DFT results

compound, space group, functional, remark, result, lab value
NiCo2SbO6, R3, r²SCAN, -, largest atomic magnetic moment 2.49 Bohr magnetons; net magnetization 0.11 T; E(lowest non-FM order) − E(FM) -9 meV per magnetic atom, -
CaGeIrO5, C2/c, r²SCAN, -, largest atomic magnetic moment 0.22 Bohr magnetons; net magnetization 0.00 T; E(lowest non-FM order) − E(FM) -14 meV per magnetic atom, -
Bi₂CuO₄, "P2₁/c, No. 14", r²SCAN, -, largest atomic magnetic moment 0.62 Bohr magnetons; net magnetization 0.00 T; E(lowest non-FM order) − E(FM) -18.6 meV per magnetic atom, "Bi2CuO4 (P4/ncc): ordered moment = 0.85 μB (for Cu, by neutron diffraction)"
Sr₂AlWO₆, "I4/mmm, No. 139", r2SCAN+U, -, largest atomic magnetic moment 0.41 Bohr magnetons; net magnetization 0.00 T; E(lowest non-FM order) − E(FM) -25 meV per magnetic atom, -
CuCoMnF₆, "P1, No. 1", r2SCAN+U, -, largest atomic magnetic moment 4.20 Bohr magnetons; net magnetization 0.43 T; E(lowest non-FM order) − E(FM) -44 meV per magnetic atom, -
NaFeCr₂O₈, "C2/m, No. 12", r2SCAN+U, -, largest atomic magnetic moment 3.99 Bohr magnetons; net magnetization 0.00 T; E(lowest non-FM order) − E(FM) -7 meV per magnetic atom, -
Mn₃Co₄Al, "Im3̄m, No. 229", r²SCAN, -, largest atomic magnetic moment 2.97 Bohr magnetons; net magnetization 1.54 T; unsigned degree of spin polarisation at E_F 88 %; E(lowest non-FM order) − E(FM) 64 meV per magnetic atom, -
TaMnGe, "P6̄2m, No. 189", r²SCAN, the magnetic order is undecided, largest atomic magnetic moment 2.94 Bohr magnetons; net magnetization 0.00 T; unsigned degree of spin polarisation at E_F 0.0 %; E(lowest non-FM order) − E(FM) -74 meV per magnetic atom, -
CeAcSc2O6, Pmc21, r2SCAN+U, the magnetic order is undecided, largest atomic magnetic moment 0.95 Bohr magnetons; net magnetization 0.09 T; E(lowest non-FM order) − E(FM) 0.0 meV per magnetic atom, -
MnWO₃F₃, "P1, No. 1", r2SCAN+U, -, largest atomic magnetic moment 3.29 Bohr magnetons; net magnetization 0.00 T; E(lowest non-FM order) − E(FM) -3 meV per magnetic atom, -
Sm₂Tl, "P6₃/mmc, No. 194", GGA-PBE, 4f moments left out, largest atomic magnetic moment 0.26 Bohr magnetons; net magnetization 0.09 T; unsigned degree of spin polarisation at E_F 39 %; E(lowest non-FM order) − E(FM) 4 meV per magnetic atom, -
FeTi(BO₃)₂, "P3̄, No. 147", r2SCAN+U, -, largest atomic magnetic moment 3.55 Bohr magnetons; net magnetization 0.00 T; E(lowest non-FM order) − E(FM) -6 meV per magnetic atom, -
Ca₃MnSbF₅, "P4/nmm, No. 129", r2SCAN+U, -, largest atomic magnetic moment 4.19 Bohr magnetons; net magnetization 0.00 T; E(lowest non-FM order) − E(FM) -285 meV per magnetic atom, -
Sr₂Mn₂BiAs₃, "Pmmn, No. 59", r²SCAN, -, largest atomic magnetic moment 3.98 Bohr magnetons; net magnetization 0.00 T; E(lowest non-FM order) − E(FM) -410 meV per magnetic atom, -
Y₂N, "I4₁/amd, No. 141", r²SCAN, -, largest atomic magnetic moment 0.11 Bohr magnetons; net magnetization 0.17 T; unsigned degree of spin polarisation at E_F 34 %, -
V₂WCl₇, "C2/m, No. 12", r2SCAN+U+rVV10, -, largest atomic magnetic moment 2.43 Bohr magnetons; net magnetization 0.00 T; E(lowest non-FM order) − E(FM) -157.5 meV per magnetic atom, -
schreibersite (Fe₂NiP), -, GGA-PBE, -, largest atomic magnetic moment 2.23 Bohr magnetons; net magnetization 1.00 T; unsigned degree of spin polarisation at E_F 31 %; E(lowest non-FM order) − E(FM) 42 meV per magnetic atom, -
Li₂Mn₂GaTe₅, "P1, No. 1", r²SCAN, -, largest atomic magnetic moment 4.25 Bohr magnetons; net magnetization 0.34 T; unsigned degree of spin polarisation at E_F 100 %; E(lowest non-FM order) − E(FM) 31 meV per magnetic atom, -
M'-EuTaO₄, -, r²SCAN, the magnetic order is undecided, largest atomic magnetic moment 5.94 Bohr magnetons; net magnetization 0.00 T; E(lowest non-FM order) − E(FM) 0.0 meV per magnetic atom, -
PrScGe, I4/mmm, GGA-PBE, 4f moments left out, largest atomic magnetic moment 0.20 Bohr magnetons; net magnetization 0.12 T; unsigned degree of spin polarisation at E_F 21 %; E(lowest non-FM order) − E(FM) 11 meV per magnetic atom, "saturation moment per atom = 0.7833 μB (polycrystal, 2 K, magnetization)"
LiFePdF6, R3, r2SCAN+U, -, largest atomic magnetic moment 4.03 Bohr magnetons; net magnetization 0.31 T, -
infinite-layer SrFeO₂, -, r2SCAN+rVV10, -, largest atomic magnetic moment 3.29 Bohr magnetons; net magnetization 0.00 T; E(lowest non-FM order) − E(FM) -135 meV per magnetic atom, "ordered moment = 3.6 μB (for Fe, at 10 K, by neutron diffraction, on a powder)"
MnPdAs2, P-3m1, r²SCAN, -, largest atomic magnetic moment 3.58 Bohr magnetons; net magnetization 0.00 T; unsigned degree of spin polarisation at E_F 0.0 %; E(lowest non-FM order) − E(FM) -75 meV per magnetic atom, -
AgFeI₄, "I4̄2m, No. 121", r2SCAN+rVV10, -, largest atomic magnetic moment 3.69 Bohr magnetons; net magnetization 0.00 T; E(lowest non-FM order) − E(FM) -25.6 meV per magnetic atom, -
Cu₂TcCl₆, "R3̄, No. 148", r2SCAN+rVV10, -, largest atomic magnetic moment 1.92 Bohr magnetons; net magnetization 0.00 T; E(lowest non-FM order) − E(FM) -19 meV per magnetic atom, -
Fe3SbO6, P1, r2SCAN+U, -, largest atomic magnetic moment 3.91 Bohr magnetons; net magnetization 0.32 T; E(lowest non-FM order) − E(FM) -61 meV per magnetic atom, -
K₂CuF₄, "Cmce, No. 64", r²SCAN, the magnetic order is undecided, largest atomic magnetic moment 0.76 Bohr magnetons; net magnetization 0.11 T; E(lowest non-FM order) − E(FM) 0.0 meV per magnetic atom, -
RbAgCoF₆, "P4/nmm, No. 129", r2SCAN+U, -, largest atomic magnetic moment 3.05 Bohr magnetons; net magnetization 0.00 T; E(lowest non-FM order) − E(FM) -147 meV per magnetic atom, -
InVO₃, "R3c, No. 161", r2SCAN+U, -, largest atomic magnetic moment 1.56 Bohr magnetons; net magnetization 0.41 T, -
La2CuCoO6, R-3, r²SCAN, -, largest atomic magnetic moment 0.82 Bohr magnetons; net magnetization 0.20 T; E(lowest non-FM order) − E(FM) 49 meV per magnetic atom, -
Fe2CrO4, Imma, r2SCAN+U, -, largest atomic magnetic moment 3.72 Bohr magnetons; net magnetization 0.31 T; E(lowest non-FM order) − E(FM) -142 meV per magnetic atom, "Fe2CrO4 (spinel, Fd-3m): saturation moment per atom = 0.343 μB"
CaCoO₃, "Cmcm, No. 63", r²SCAN, the magnetic order is undecided, largest atomic magnetic moment 0.66 Bohr magnetons; net magnetization 0.24 T; unsigned degree of spin polarisation at E_F 100 %; E(lowest non-FM order) − E(FM) 3 meV per magnetic atom, -